{"compound": "cubic strontium fluoride (SrF2)", "system": "at 3 GPa", "method": "DFT (PBEsol)", "minimum optical phonon frequency ω_min at the Γ point (imaginary modes negative) [1/cm]": 234.6, "average linear CTE at 300 K [×10⁻⁶ K⁻¹]": 14.65, "thermodynamic Grüneisen parameter γ_th at 300 K": 1.573, "C_p at 300 K [J/(mol K)]": 68.58, "absolute entropy at 298.15 K [J/(mol K)]": 78.42, "measured": "SrF2 (CaF2 structure, Fm-3m) at ambient pressure: linear thermal expansion coefficient 18.04 10⁻⁶/K (298 K, X-ray camera); SrF2 (Fm-3m) at ambient pressure: heat capacity 69.9 J/(mol K) (295 K); SrF2 (cubic, Fm-3m) at ambient pressure: standard entropy 82 J/(mol K); SrF2 (fluorite, Fm-3m) at ambient pressure: Grüneisen parameter 1.604 (300 K)"}
{"compound": "AlB2-type tantalum diboride (TaB2)", "system": "at 9 GPa", "method": "PET-OMAD-S (machine-learned potential)", "minimum optical phonon frequency ω_min at the Γ point (imaginary modes negative) [1/cm]": 414.2, "average linear CTE at 300 K [×10⁻⁶ K⁻¹]": 7.332, "α_⊥c(300 K) [×10⁻⁶ K⁻¹]": 1.293, "linear thermal expansivity along c at 300 K [×10⁻⁶ K⁻¹]": 19.41, "thermodynamic Grüneisen parameter γ_th at 300 K": 1.990, "C_p at 300 K [J/(mol K)]": 49.29, "measured": "TaB2 (P6/mmm) at ambient pressure: linear thermal expansion coefficient 8.2 10⁻⁶/K, linear thermal expansion coefficient 5.85 10⁻⁶/K (polycrystal, in the basal plane, 298 to 1023 K, high-temperature X-ray diffraction), linear thermal expansion coefficient 7.14 10⁻⁶/K (along c, 300 to 1000 K, X-ray diffraction), heat capacity 48.12 J/(mol K) (298.15 K)"}
{"compound": "rhombohedral CdHgTe2", "space_group": "R3m, #160", "method": "DFT (PBEsol)", "minimum optical phonon frequency ω_min at the Γ point (imaginary modes negative) [1/cm]": 23.35, "thermodynamic Grüneisen parameter γ_th at 300 K": 0.598, "C_p at 300 K [J/(mol K)]": 97.96, "absolute entropy at 298.15 K [J/(mol K)]": 200.12}
{"compound": "tetragonal palladium sulfide (PdS)", "space_group": "P42/mmc, #131", "method": "PET-OMAD-S (machine-learned potential)", "minimum optical phonon frequency ω_min at the Γ point (imaginary modes negative) [1/cm]": 120.4, "average linear CTE at 300 K [×10⁻⁶ K⁻¹]": 8.726, "α_⊥c(300 K) [×10⁻⁶ K⁻¹]": 15.28, "linear thermal expansivity along c at 300 K [×10⁻⁶ K⁻¹]": -4.390, "thermodynamic Grüneisen parameter γ_th at 300 K": 1.198, "C_p at 300 K [J/(mol K)]": 44.36, "measured": "PdS (P42/m): heat capacity 43.64 J/(mol K) (298.15 K, adiabatic)"}
{"compound": "CaRu2Ge2", "space_group": "I4/mmm", "method": "PET-OMAD-S (machine-learned potential)", "minimum optical phonon frequency ω_min at the Γ point (imaginary modes negative) [1/cm]": 123.9, "average linear CTE at 300 K [×10⁻⁶ K⁻¹]": 10.75, "thermodynamic Grüneisen parameter γ_th at 300 K": 1.608, "C_p at 300 K [J/(mol K)]": 117.95, "absolute entropy at 298.15 K [J/(mol K)]": 156.20}
{"compound": "pyrite-type silicon diphosphide (SiP2)", "method": "DFT (PBEsol)", "minimum optical phonon frequency ω_min at the Γ point (imaginary modes negative) [1/cm]": 168.7, "average linear CTE at 300 K [×10⁻⁶ K⁻¹]": 7.154, "thermodynamic Grüneisen parameter γ_th at 300 K": 1.146, "C_p at 300 K [J/(mol K)]": 62.73, "absolute entropy at 298.15 K [J/(mol K)]": 57.93}
{"compound": "fluorite-type platinum dialuminide (PtAl2)", "method": "DFT (PBEsol)", "minimum optical phonon frequency ω_min at the Γ point (imaginary modes negative) [1/cm]": 239.3, "average linear CTE at 300 K [×10⁻⁶ K⁻¹]": 8.137, "thermodynamic Grüneisen parameter γ_th at 300 K": 1.534, "C_p at 300 K [J/(mol K)]": 69.51, "absolute entropy at 298.15 K [J/(mol K)]": 87.84}
{"compound": "PdAsSe", "space_group": "P213", "method": "PET-OMAD-S (machine-learned potential)", "minimum optical phonon frequency ω_min at the Γ point (imaginary modes negative) [1/cm]": 74.83, "average linear CTE at 300 K [×10⁻⁶ K⁻¹]": 8.717, "thermodynamic Grüneisen parameter γ_th at 300 K": 1.284, "C_p at 300 K [J/(mol K)]": 71.82, "absolute entropy at 298.15 K [J/(mol K)]": 104.19}
{"compound": "rhombohedral potassium lutetium sulfide (KLuS2)", "space_group": "R-3m, #166", "method": "DFT (PBEsol)", "minimum optical phonon frequency ω_min at the Γ point (imaginary modes negative) [1/cm]": 99.81, "average linear CTE at 300 K [×10⁻⁶ K⁻¹]": 14.66, "α_⊥c(300 K) [×10⁻⁶ K⁻¹]": 11.94, "linear thermal expansivity along c at 300 K [×10⁻⁶ K⁻¹]": 20.10, "thermodynamic Grüneisen parameter γ_th at 300 K": 1.335, "C_p at 300 K [J/(mol K)]": 95.20}
{"compound": "delafossite LaCuO2", "space_group": "R-3m", "method": "DFT (PBEsol)", "minimum optical phonon frequency ω_min at the Γ point (imaginary modes negative) [1/cm]": 112.8, "thermodynamic Grüneisen parameter γ_th at 300 K": 0.426, "C_p at 300 K [J/(mol K)]": 84.08, "absolute entropy at 298.15 K [J/(mol K)]": 110.40}
{"compound": "orthorhombic PdSr", "space_group": "Cmcm, #63", "method": "DFT (PBEsol)", "minimum optical phonon frequency ω_min at the Γ point (imaginary modes negative) [1/cm]": 82.32, "average linear CTE at 300 K [×10⁻⁶ K⁻¹]": 14.87, "thermodynamic Grüneisen parameter γ_th at 300 K": 1.243, "C_p at 300 K [J/(mol K)]": 50.14, "absolute entropy at 298.15 K [J/(mol K)]": 91.34}
{"compound": "rhombohedral KLaTe2", "space_group": "R-3m, #166", "method": "PET-OMAD-S (machine-learned potential)", "minimum optical phonon frequency ω_min at the Γ point (imaginary modes negative) [1/cm]": 82.61, "average linear CTE at 300 K [×10⁻⁶ K⁻¹]": 19.75, "thermodynamic Grüneisen parameter γ_th at 300 K": 1.386, "C_p at 300 K [J/(mol K)]": 100.64, "absolute entropy at 298.15 K [J/(mol K)]": 198.04}
{"compound": "inverse perovskite CInSc3", "method": "DFT (PBEsol)", "minimum optical phonon frequency ω_min at the Γ point (imaginary modes negative) [1/cm]": 140.6, "average linear CTE at 300 K [×10⁻⁶ K⁻¹]": 7.961, "thermodynamic Grüneisen parameter γ_th at 300 K": 1.271, "C_p at 300 K [J/(mol K)]": 110.25, "absolute entropy at 298.15 K [J/(mol K)]": 131.00}
{"compound": "3R-copper aluminum oxide (CuAlO2)", "method": "DFT (PBEsol)", "minimum optical phonon frequency ω_min at the Γ point (imaginary modes negative) [1/cm]": 154.8, "average linear CTE at 300 K [×10⁻⁶ K⁻¹]": 6.591, "α_⊥c(300 K) [×10⁻⁶ K⁻¹]": 9.096, "linear thermal expansivity along c at 300 K [×10⁻⁶ K⁻¹]": 1.580, "thermodynamic Grüneisen parameter γ_th at 300 K": 1.159, "C_p at 300 K [J/(mol K)]": 71.36, "measured": "linear thermal expansion coefficient 11.2 10⁻⁶/K (delafossite, along a, 298 to 1273 K), linear thermal expansion coefficient 11 10⁻⁶/K (delafossite, along a), linear thermal expansion coefficient 4.1 10⁻⁶/K (delafossite, along c)"}
{"compound": "palladinite (palladium oxide) (PdO)", "method": "DFT (PBEsol)", "minimum optical phonon frequency ω_min at the Γ point (imaginary modes negative) [1/cm]": 157.9, "α_⊥c(300 K) [×10⁻⁶ K⁻¹]": 4.969, "thermodynamic Grüneisen parameter γ_th at 300 K": 1.089, "C_p at 300 K [J/(mol K)]": 38.48, "absolute entropy at 298.15 K [J/(mol K)]": 40.54, "measured": "linear thermal expansion coefficient 7.7 10⁻⁶/K (tetragonal, along c, 293 to 1023 K), heat capacity 31.4 J/(mol K) (298 K), standard entropy 39.3 J/(mol K) (298 K)"}
{"compound": "cristobalite-type boron phosphate (BPO4)", "space_group": "I-4, #82", "method": "PET-OMAD-S (machine-learned potential)", "minimum optical phonon frequency ω_min at the Γ point (imaginary modes negative) [1/cm]": 223.1, "average linear CTE at 300 K [×10⁻⁶ K⁻¹]": 3.540, "α_⊥c(300 K) [×10⁻⁶ K⁻¹]": 5.604, "linear thermal expansivity along c at 300 K [×10⁻⁶ K⁻¹]": -0.588, "thermodynamic Grüneisen parameter γ_th at 300 K": 0.264, "C_p at 300 K [J/(mol K)]": 80.16, "measured": "linear thermal expansion coefficient 9.4 10⁻⁶/K (powder, 298 to 1173 K, high-temperature X-ray diffraction), linear thermal expansion coefficient 12.9 10⁻⁶/K (powder, in the basal plane, 298 to 1173 K, high-temperature X-ray diffraction), linear thermal expansion coefficient 2.1 10⁻⁶/K (powder, along c, 298 to 1173 K, high-temperature X-ray diffraction)"}